Table 2. First ionisation energy of some elements
Element	IE (eV)
tantalum (Ta)	7.55
tungsten (W)	7.86
rhenium (Re)	7.83
osmium (Os)	8.44
iridium (Ir)	8.97
platinum (Pt)	8.96
gold (Au)	9.23
mercury (Hg)	10.44
thallium (Tl)	6.11
lead (Pb)	7.42